Simulation summary

r2SCAN + spin-orbit coupling gives tetragonal ScTiCoRh [P4mm] a μ₀M_spin of 0.20 T.
r2SCAN + spin-orbit coupling predicts that tetragonal V5MoFe4 [P4/mmm] has a μ₀M_spin of 0.26 T.
r2SCAN + spin-orbit coupling gives rhombohedral MnFe6Co [R-3m] a μ₀M_spin of 2.60 T.
r2SCAN + spin-orbit coupling predicts that monoclinic MgV3O4F4 [Pm] has a μ₀M_spin of 0.42 T.
r2SCAN + spin-orbit coupling predicts that tetragonal Co2VGa [P4/mmm] has a μ₀M_spin of 0.53 T. Measurements on Co2VGa (Fm-3m) find a saturation moment per atom of 0.48 μB.
r2SCAN + spin-orbit coupling predicts that Li2SrMnCl6 [R3] has a μ₀M_spin of 0.25 T.
r2SCAN + spin-orbit coupling predicts that cubic CoPd6Cu [Fm-3m] has a μ₀M_spin of 0.37 T.
r2SCAN + spin-orbit coupling predicts that tetragonal WNi14Ga [P4/mmm] has a μ₀M_spin of 0.40 T.